Computed values

Formula	Symmetry	Case	experiment	Functional	Remark	Result
IrCo11	P-62m	-	-	SevenNet-l3i5 (machine-learned potential)	without LO-TO splitting	highest zone-center phonon 284 cm⁻¹
K₄Na₂PBi	P6̄m2, No. 187	-	-	mTASK	-	calculated smallest direct gap 2.538 eV
Au₂PdF₆	P1̄, No. 2	-	-	HSE06 with spin–orbit coupling	-	undoped carriers of each sign (900 K) 7.6e+15 per cm³
PuAgNaBr₆	P3̄1c, No. 163	-	-	r2SCAN+rVV10	-	site moments (Pu) 4.07 μB; site moments (Br) -0.04 μB
C4H12I4PtS2	P21/c	-	-	r2SCAN+rVV10	-	field gradient Vzz (S) -17.4 ×10²¹ V/m²; field gradient's asymmetry (S) 0.34; quadrupole coupling size (S) 29.2 MHz; highest NQR line (S) 14.9 MHz
In6AlGaP8	Amm2	-	-	MACE-MPA-0 (machine-learned potential)	-	volume 25.1 Å³ per atom
cadmium telluride (CdTe)	-	Cl hopping between interstitial positions, singly positive	-	r2SCAN	-	migration barrier (in all three dimensions) 0.56 eV
SiB₀.₄₅N₀.₂₁₇ glass (mass density 2.103 g cm⁻³)	-	-	-	r2SCAN+rVV10	a learned potential made the glass; this method failed its lab check; its conductivities tend to be low	Allen-Feldman thermal conductivity (600 K) 0.771 W/(m K)
SnSc₂YC	P4/mmm, No. 123	-	-	r2SCAN	-	density 5.097 g/cm³; mean distance to the nearest neighbour 2.499 Å; lattice constant a 4.565 Å; lattice constant c 4.839 Å; mean distance from the Sn site to its 12 nearest neighbours 3.294 Å
FrSbF₆	R3̄, No. 148	-	-	r2SCAN	-	electron density of states mass 0.75 m_e; effective density of conduction states at 300 K 1.6e+19 per cm³; distance to the next conduction band 4.28 eV; hole mass 15 m_e; hole density of states mass 32 m_e; effective density of valence states at 300 K 4.6e+21 per cm³
Mg2Y	I4/mmm	-	Mg2Y (P63/mmc): volume 25.65 Å³/atom (diffraction)	PBEsol	-	volume 25.3 Å³ per atom
Al₄ZnNi₂La	Immm, No. 71	-	-	r2SCAN	-	resistivity times mean free path along worst axis 19.4 ×10⁻¹⁶ Ω m²
Ca₄NF₅	Immm, No. 71	-	-	r2SCAN with spin–orbit coupling	-	valence spin splitting 0.00 meV; valence spin splitting coefficient α 0.00 eV Å; conduction spin splitting 0.00 meV; conduction spin splitting coefficient α 0.00 eV Å
CsYCdTe3	Cmcm	-	-	r2SCAN	-	bulk modulus 19 GPa
Ag₃Pt	I4/mmm, No. 139	-	-	r2SCAN	-	calculated band gap 0.00 eV
Al₂Sr₃As₄	C2/c, No. 15	at 600 K	-	r2SCAN+rVV10	-	lattice thermal conductivity within one 100 nm grain (a) 0.90 W/(m K); lattice thermal conductivity within one 100 nm grain (b) 1.0 W/(m K); lattice thermal conductivity within one 100 nm grain (c) 0.78 W/(m K)
BeTa₂	I4/mcm, No. 140	-	-	r2SCAN	-	interband ε2 (0.5 eV) 56; interband ε2 (0.75 eV) 34; interband ε2 (1 eV) 34; interband ε2 (1.25 eV) 37; interband ε2 (1.5 eV) 30; interband ε2 (2 eV) 20
YSeF	P21/m	Eu on Y's site, site 2e at 0.54 0.25 0.37	-	r2SCAN with HSE06 band edges	-	unpaired electrons (charge 0) 6; unpaired electrons (charge -1) 7
MgPb₂TeO₈	Cmmm, No. 65	-	-	r2SCAN	-	energy above hull 32 meV/atom; cohesive energy 4.04 eV/atom; density 7.61 g/cm³; formation energy with spin-orbit coupling -1.296 eV/atom
ZnNi₂Ge₃	C222₁, No. 20	-	-	r2SCAN	-	magnetic moment 0.00 μB per atom
Mo₄Y₂O₁₅	P2₁/c, No. 14	F substitutional on O, site 4e at 0.28 0.65 0.08, in the growth that favours it most	-	r2SCAN with HSE06 band edges	-	formation energy with Fermi level in mid gap 0.50 eV
Ga(010) on rhombohedral trifluoride-type AlF₃(101̄0)	-	-	-	r2SCAN+rVV10	this method failed a lab check: a work of adhesion's change between two substrates	work of separation 0.19 J/m²; work of adhesion (at most twice the metal's surface energy) 0.19 J/m²; contact angle 149 degrees
Y₄GePSe₂	P2/m, No. 10	-	-	r2SCAN	-	formation energy -1.85 eV per atom
Pb3SnSe3Te	Amm2	-	-	GFN1-xTB (tight binding)	-	volume 25.9 Å³ per atom
VLiK₂O₄	Cmc2₁, No. 36	-	-	r2SCAN with spin–orbit coupling	-	valence spin splitting 0.00 meV; conduction spin splitting 0.00 meV
(010) Ga₅Rh₃Y₂ surface	Ibam, No. 72	-	-	r2SCAN	-	work function 3.84 eV
Ga2TiO4Se	Pba2	-	-	r2SCAN+U+rVV10	-	volume 13.2 Å³ per atom
Bi₂PbS₄	R3̄m, No. 166	-	-	DD-RSH-CAM	-	calculated band gap 1.31 eV
IrTiSrO₆	P312, No. 149	-	-	r2SCAN	-	largest spin moment within a sphere 1.14 μB
tin(II) oxalate (SnC₂O₄)	C2/c, No. 15	-1.5% biaxial strain in the (001) plane, other dimensions held	-	GLLB-SC	-	calculated band gap 3.80 eV
Ba3MgAu	C2/m	-	-	r2SCAN	-	volume 45.0 Å³ per atom
Ti(0001) on ZrO2-terminated cubic perovskite-type BaZrO₃(001)	-	-	-	r2SCAN+rVV10	this method failed a lab check: a work of adhesion's change between two substrates	work of separation 2.12 J/m²; work of adhesion (at most twice the metal's surface energy) 2.12 J/m²; contact angle 96.7 degrees